Simulation summary

Rb₃KLi₂Fe₂F₁₂ (Pn-3m, No. 224) by r2SCAN, quasi-harmonic to first order, at constant pressure, with the electrons' part, if any -> heat capacity at constant pressure at room temperature (r2SCAN) 474 J/(mol K)
Sc₃TiO₆ (Ia-3, No. 206) by r2SCAN, quasi-harmonic to first order, at constant pressure, with the electrons' part, if any -> heat capacity at constant pressure at room temperature (r2SCAN) 193 J/(mol K)
HfTiN₂ (R-3m, No. 166) by r2SCAN+rVV10, quasi-harmonic to first order, at constant pressure, with the electrons' part, if any -> heat capacity at constant pressure at room temperature (r2SCAN) 78.8 J/(mol K)
Sr₆Mg₂₃Cd (Fm-3m, No. 225) by r2SCAN, quasi-harmonic to first order, at constant pressure, with the electrons' part, if any -> heat capacity at constant pressure at room temperature (r2SCAN) 738 J/(mol K)
Cu₃AsSe₃S (Cm, No. 8) by r2SCAN, quasi-harmonic to first order, at constant pressure, with the electrons' part, if any -> heat capacity at constant pressure at room temperature (r2SCAN) 193.6 J/(mol K)
CaRh6Si3As (P-6m2) by r2SCAN, quasi-harmonic to first order, at constant pressure, with the electrons' part, if any -> heat capacity at constant pressure at room temperature (r2SCAN) 256 J/(mol K)
La₂NiSnO₆ (P2₁/c, No. 14) by r2SCAN, quasi-harmonic to first order, at constant pressure, with the electrons' part, if any -> heat capacity at constant pressure at room temperature (r2SCAN) 207 J/(mol K)
Li₄WO₅ (P-1, No. 2) by r2SCAN, quasi-harmonic to first order, at constant pressure, with the electrons' part, if any -> heat capacity at constant pressure at room temperature (r2SCAN) 195 J/(mol K)
GdIrAl₂ (Cmcm, No. 63) by r2SCAN, quasi-harmonic to first order, at constant pressure, with the electrons' part, if any -> heat capacity at constant pressure at room temperature (r2SCAN) 94.4 J/(mol K)
Li₄ZnP₂ (R3m, No. 160) by r2SCAN+rVV10, quasi-harmonic to first order, at constant pressure, with the electrons' part, if any -> heat capacity at constant pressure at room temperature (r2SCAN) 153.3 J/(mol K)
V₄Mn₃Al (R3m, No. 160) by r2SCAN, quasi-harmonic to first order, at constant pressure, with the electrons' part, if any -> heat capacity at constant pressure at room temperature (r2SCAN) 186.4 J/(mol K)
orthorhombic molybdenum nickel boride (Mo2NiB2) by r2SCAN, quasi-harmonic to first order, at constant pressure, with the electrons' part, if any -> heat capacity at constant pressure at room temperature (r2SCAN) 99.0 J/(mol K)
α-yttrium pyrosilicate (Y2Si2O7) by r2SCAN, quasi-harmonic to first order, at constant pressure, with the electrons' part, if any -> heat capacity at constant pressure at room temperature (r2SCAN) 188 J/(mol K)
Ti₃MnB₈ (P6/mmm, No. 191) by r2SCAN, quasi-harmonic to first order, at constant pressure, with the electrons' part, if any -> heat capacity at constant pressure at room temperature (r2SCAN) 181 J/(mol K)
lanthanum hafnium oxide pyrochlore (La2Hf2O7) by r2SCAN, quasi-harmonic to first order, at constant pressure, with the electrons' part, if any -> heat capacity at constant pressure at room temperature (r2SCAN) 227 J/(mol K) [measured: heat capacity 229.4 J/(mol K) (298.15 K, adiabatic calorimetry)]
MnP-type platinum monogermanide (PtGe) by r2SCAN, quasi-harmonic to first order, at constant pressure, with the electrons' part, if any -> heat capacity at constant pressure at room temperature (r2SCAN) 49.4 J/(mol K)
A7 phosphorus (P) by r2SCAN+rVV10, quasi-harmonic to first order, at constant pressure, with the electrons' part, if any -> heat capacity at constant pressure at room temperature (r2SCAN) 22.0 J/(mol K) [measured: P (yellow, I-43m): heat capacity 5.5 cal/(mol K) (273 to 317 K)]
ScSbO₄ (I4₁md, No. 109) by r2SCAN, quasi-harmonic to first order, at constant pressure, with the electrons' part, if any -> heat capacity at constant pressure at room temperature (r2SCAN) 111.0 J/(mol K)
Fe₂Ni (Cmcm, No. 63) by r2SCAN, quasi-harmonic to first order, at constant pressure, with the electrons' part, if any -> heat capacity at constant pressure at room temperature (r2SCAN) 70.8 J/(mol K)
θ-aluminum oxide (Al2O3) (C2/m, No. 12) by r2SCAN, quasi-harmonic to first order, at constant pressure, with the electrons' part, if any -> heat capacity at constant pressure at room temperature (r2SCAN) 80.0 J/(mol K) [measured: Al2O3 (sapphire, R-3c): heat capacity 77.5 J/(mol K) (single crystal, 300 K)]
lithium orthozirconate (Li4ZrO4) (Cmcm, No. 63) by r2SCAN, quasi-harmonic to first order, at constant pressure, with the electrons' part, if any -> heat capacity at constant pressure at room temperature (r2SCAN) 167.4 J/(mol K)
K₂MnSe₂ (Ibam, No. 72) by r2SCAN+rVV10, quasi-harmonic to first order, at constant pressure, with the electrons' part, if any -> heat capacity at constant pressure at room temperature (r2SCAN) 123.0 J/(mol K)
RbK₂Na₉Bi₄ (P4/mmm, No. 123) by r2SCAN+rVV10, quasi-harmonic to first order, at constant pressure, with the electrons' part, if any -> heat capacity at constant pressure at room temperature (r2SCAN) 416 J/(mol K)
Lu₂ZrO₅ (Cmc2₁, No. 36) by r2SCAN, quasi-harmonic to first order, at constant pressure, with the electrons' part, if any -> heat capacity at constant pressure at room temperature (r2SCAN) 158.4 J/(mol K)